{"formula": "orthorhombic CaYHf₂N₄", "sg": "Imma", "case": "pH: 7", "xc": "a Pourbaix diagram (r2SCAN, with tabulated energies of ions and oxides)", "aqueous decomposition free energy ΔG_pbx at 1.23 V and pH 7 [eV atom⁻¹]": 3.69, "fraction of atoms, not counting oxygen and hydrogen, that pass into solution or the gas phase at pH 7 and a potential of 1.23 V [%]": 75, "Pilling–Bedworth ratio for the O-containing solids formed at pH 7 and 1.23 V": 0.7}